{"formula": "L-Mg2NF", "expt.": "volume 11.00 Å³/atom (diffraction)", "xc": "r²SCAN", "volume per atom [A^3/atom]": 10.9}